First-principles data

LiAlI₄ (P4̄2c, No. 112)
functional: DFT (LDA)
calculated band gap: 3.22 eV

Te₂S₇ (C2, No. 5)
functional: DD-r2SCANH with spin-orbit coupling
calculated band gap: 1.99 eV

cubic perovskite SrFeO3 (Pm-3m)
functional: r2SCANh
calculated band gap: 0.00 eV
lab value: SrFeO3 (Pm-3m): band gap = 0.0 eV (film, ellipsometry)

Ag₂SnTe₃ (Cc, No. 9)
functional: DFT-HSE06
calculated band gap: 0.48 eV
lab value: Ag2SnTe3 (phase not stated): band gap = 0.08 eV (thermal gap, transport)

BaCdAsI (P3̄m1, No. 164)
functional: DFT-HSE06
calculated band gap: 1.21 eV

WMoSe₄ (P6̄m2, No. 187)
functional: optB86b-vdW
calculated band gap: 0.76 eV
lab value: Mo0.5W0.5Se2 (monolayer, P63/mmc): optical gap = 1.57 eV (monolayer, 300 K, photoluminescence)

In3As2Sb (P3m1)
functional: HSE03
calculated band gap: 0.00 eV

3C-SiC
functional: DFT (LDA)
calculated band gap: 1.33 eV
lab value: band gap = 2.3 eV (β, sphalerite, 298 K)

ScAl₂N₃ (P3m1, No. 156), +2% uniaxial strain parallel to [0001]
functional: DFT-PBEsol
calculated band gap: 2.84 eV

Al₂CTe (I4̄2d, No. 122)
functional: DFT-HSE06
calculated band gap: 1.38 eV

Mn₄VS₈ (F4̄3m, No. 216)
functional: DFT-r2SCAN
calculated band gap: 0.00 eV

GaAs, -1.5% uniaxial strain parallel to [110]
functional: DFT-PBE
remark: doubtful: the gap is so narrow that the bands may be crossed or inverted
calculated band gap: 0.13 eV
lab value: unstrained GaAs (zincblende, F-43m): band gap = 1.42 eV (297 K, earlier measurement quoted from literature)

Zr₂N₂S (P3̄m1, No. 164), (0001)-plane biaxial strain: -1%
functional: DFT (LDA)
calculated band gap: 0.51 eV
lab value: Zr2N2S (P63/mmc): optical gap = 2.9 eV (film, nanostructure, 99 nm, ellipsometry)

TiMo₃S₈ (P6̄m2, No. 187), -3% biaxial (0001) strain at constant perpendicular cell length
functional: PBE+D3(BJ)
calculated band gap: 0.00 eV

V2O3 (Ia-3)
functional: HSEsol
calculated band gap: 0.00 eV
lab value: V2O3 (monoclinic, C2/c): optical gap = 0.66 eV (low-temperature insulating phase)

CdHgTe₂ (P4̄m2, No. 115), pressure: 4 GPa
functional: DFT-PBEsol
remark: doubtful: the gap is so narrow that the bands may be crossed or inverted
calculated band gap: 0.08 eV

Pb2DyNbO6 (R3)
functional: DFT-HSE06
remark: 4f levels left out
calculated band gap: 4.05 eV

NbI4 (Cmc21)
functional: r2SCAN+rVV10
calculated band gap: 0.52 eV

Y2NBr3 (C2/m)
functional: r2SCAN+D3
calculated band gap: 2.15 eV

Sn₂O (P3̄m1, No. 164)
functional: DFT-PBEsol
calculated band gap: 0.00 eV

Ba2MnIF5 (C2/m)
functional: DFT-r2SCAN
calculated band gap: 3.60 eV

W₃Ta (P4₂/mmc, No. 131)
functional: DFT-PBEsol
calculated band gap: 0.00 eV

CaLa2Te4 (I-42d)
functional: DFT-HSE06
calculated band gap: 1.83 eV

K₃As (P6₃/mmc, No. 194)
functional: vdW-DF3-opt2
calculated band gap: 0.09 eV